formula  space group  case  method  remark  result  measured
Li5SbS4Cl2  Amm2  -  DFT-r2SCAN  -  volume 20 Å3/atom  -
Al3B5N5P3  Cm  neutral V_{Al} (site 3 of 3), 32-atom cell  vdW-DF2  doubtful: the moment doesn't fit the electron count, so bands are partly filled on this k-mesh  net μ_spin per cell 0.895 μ_B; maximum site-projected spin moment 0.251 μ_B  -
Zr4InAsN2  P-6m2  -  DFT-r2SCAN  -  volume-normalized absorption cross section of a small nanosphere in water (400–700 nm) 15 μm²/μm³; volume-normalized absorption cross section of a small nanosphere in water (700–1350 nm) 5.1 μm²/μm³  -
Ti4Ni2As3  Amm2  -  DFT-r2SCAN  -  titanium 3d density of states at the Fermi energy per eV per titanium atom 0.92; nickel 3d density of states at the Fermi energy per eV per nickel atom 0.47; arsenic 4s density of states at the Fermi energy per eV per arsenic atom 0.007; arsenic 4p density of states at the Fermi energy per eV per arsenic atom 0.061  -
Dy2Pd2In  P4/mbm  -  DFT-r2SCAN  -  G 36.6 GPa; modulus of elasticity 97.1 GPa; ν 0.33; ρ_calc 9.99 g/cm^3; bulk modulus of elasticity 94.5 GPa; universal anisotropic index 0.29  -
TiV2Mo5  I4/mmm  -  DFT-r2SCAN  -  titanium 3d density of states at the Fermi energy per eV per titanium atom 0.69; vanadium 3d density of states at the Fermi energy per eV per vanadium atom 0.68; molybdenum 4d density of states at the Fermi energy per eV per molybdenum atom 0.51  -
amorphous 76.5SnO2–23.5Al2O3 (mol%)  -  -  r²SCAN+rVV10  a learned potential made the glass  glass-limit thermal conductivity at room temperature from Cahill's formula 1.1 W/m·K; high-temperature limit of the Cahill-Pohl minimum thermal conductivity 1.3 W/m·K; longitudinal sound velocity 5.90 km/s; transverse sound speed cT 3.20 km/s  -
NaBaMoN3  C2/c  -  DFT-r2SCAN  -  hole mass mh at 4 degrees from [101] 0.87 m₀; hole mass mh at 8 degrees from [10−1] 1.1 m₀; effective hole mass parallel to b 11 m₀  -
alpha-quartz SiO2  -  (0001) surface, 9.1 Å film  HSE06@PBE  -  computed minimum direct band gap 5.791 eV  bulk SiO2 (P42/mnm): optical gap = 8.75 eV (single crystal, 290 K, optical absorption threshold)
BaLaCuTe3  Pnma  -  HSEsol  -  E_form -1.5 eV/atom  -
SnGe2F8  C2/m  -  r²SCAN+rVV10  -  energy per unit area required to peel a layer from the bulk 14.4 meV/Å²; exfoliation energy per atom 43 meV per atom; monolayer IP 7.36 eV; E_vac − E_CBM (monolayer) 3.26 eV  -
BiTeS  C2/m  hole transport  r²SCAN + SOC  The undoped crystal's own electrons and holes change the coefficient by 10 μV/K or more up to 10²⁰ per cm³ at 300 K, up to 10²⁰ at 600 K and up to 10²¹ at 900 K, and the second set's often at heavier doping and lower temperature too. Those values, of which some even have their sign reversed, hang on the overlap, and on giving electrons and holes the same relaxation time. r2SCAN can close a real gap. HSE06 gives these bands no gap  thermopower at 900 K for a doping level of 1e+18 cm⁻³ -116 μV K⁻¹; thermopower at 900 K for a doping level of 1e+19 cm⁻³ -116 μV K⁻¹; thermopower at 900 K for a doping level of 1e+20 cm⁻³ -105 μV K⁻¹; thermopower at 900 K for a doping level of 1e+21 cm⁻³ 42 μV K⁻¹  -
ScCuSi  Pnma  electrons  r²SCAN + SOC  The undoped crystal's own electrons and holes change the coefficient by 10 μV/K or more up to 10²¹ per cm³ at 300 K, up to 10²¹ at 600 K and up to 10²¹ at 900 K, and the second set's often at heavier doping and lower temperature too. Those values, of which some even have their sign reversed, hang on the overlap, and on giving electrons and holes the same relaxation time. r2SCAN can close a real gap. HSE06 gives these bands no gap  thermopower at 900 K for a doping level of 1e+18 cm⁻³ 5 μV K⁻¹; thermopower at 900 K for a doping level of 1e+19 cm⁻³ 5 μV K⁻¹; thermopower at 900 K for a doping level of 1e+20 cm⁻³ 4 μV K⁻¹; thermopower at 900 K for a doping level of 1e+21 cm⁻³ -9 μV K⁻¹  -
CsK2At3  P-3m1  -  r²SCAN+rVV10  -  E_hull 19 meV per atom; ρ_calc 4.61 g/cm^3; formation enthalpy with spin-orbit coupling -1.400 eV/atom  -
Ni2RhTe3  P21/m  -  r²SCAN+rVV10  -  Fermi-level density of states g(EF) in the presence of SOC 0.68 per eV per atom  -
CdCr2VO6  R3  +1% uniaxial strain along [11-20]  DFT-r2SCAN  -  maximum site-projected spin moment 2.578 μ_B; uniaxial stress σ (positive in tension) 0.699 GPa  -